Calculated properties

r²SCAN+U run on monoclinic SrLa₂GeO₆ [#12], NSP calculation finished: mean atomic volume = 14 A^3/atom
r2SCAN run on tetragonal Cu₂ZnHfS₄ [#121], (001) biaxial strain, ε = +0.8% finished: mean atomic volume = 20 A^3/atom
r2SCAN run on rhombohedral Ag₆ZnGa₈ [#148] finished: mean atomic volume = 18 A^3/atom
vdW-DF-C09 run on orthorhombic BaLaAgS₃ [#63], uniaxial strain ∥ [001]: -3% finished: mean atomic volume = 25 A^3/atom
Stillinger-Weber (force field) run on ZnSe (zinc monoselenide), (110) biaxial strain, ε = -1% finished: mean atomic volume = 23 A^3/atom [lab value: unstrained ZnSe (F-43m): volume 22.55 Å³/atom (diffraction)]
r2SCAN run on cubic perovskite BaGeO3 [Pm-3m] finished: mean atomic volume = 12 A^3/atom
PBEsol run on tetragonal Sc₂FeCuCo₄C₂ [#139] finished: mean atomic volume = 11 A^3/atom
r2SCAN run on tetragonal SrPdGe [#109] finished: mean atomic volume = 24 A^3/atom
MACE-MPA-0 (machine-learned potential) run on trigonal Cu₂Ag₇ [#162], pressure: 3 GPa finished: mean atomic volume = 16 A^3/atom
rSCAN run on Ta2WMo [Fm-3m] finished: mean atomic volume = 17 A^3/atom
r2SCAN run on cubic Hf₆NbN₈ [#225] finished: mean atomic volume = 12 A^3/atom
r2SCAN run on cubic SrCa₃Ni [#221] finished: mean atomic volume = 36 A^3/atom
optB88-vdW run on rhombohedral Tl₃GeTe₃ [#148] finished: mean atomic volume = 37 A^3/atom
GAM run on tetragonal Zr₅TaGe₄ [#83], (001) biaxial strain, ε = +2% finished: mean atomic volume = 19 A^3/atom
r2SCAN run on orthorhombic VCrMn₃ [#63] finished: mean atomic volume = 14 A^3/atom
r2SCAN run on FeIrSb5Te [C2/m] finished: mean atomic volume = 25 A^3/atom
r²SCAN-L run on trigonal LiAu₂ZnAl [#156] finished: mean atomic volume = 17 A^3/atom
SevenNet-l3i5 (machine-learned potential) run on tetragonal Fe₅PtPd₃Ni [#99], (100) biaxial strain, ε = -1.5% finished: mean atomic volume = 13 A^3/atom
r2SCAN run on tetragonal CmZnAsO [#129] finished: mean atomic volume = 18 A^3/atom
PET-OMAD-S (machine-learned potential) run on orthorhombic Ga₃AlN₂Sb₂ [#35] finished: mean atomic volume = 18 A^3/atom
r2SCAN run on α-quartz-type boron arsenate finished: mean atomic volume = 10 A^3/atom [lab value: volume 10.25 Å³/atom (diffraction)]
r2SCAN run on tetragonal ordered MgIn₀.₅Al₀.₅ [#123] finished: mean atomic volume = 21 A^3/atom
r²SCAN+rVV10 run on Ba2MgAl2As4 [C2/m] finished: mean atomic volume = 25 A^3/atom
r2SCAN run on monoclinic NaO₃ (sodium ozonide) [#4] finished: mean atomic volume = 13 A^3/atom [lab value: NaO3 (Imm2): volume 13.33 Å³/atom (diffraction)]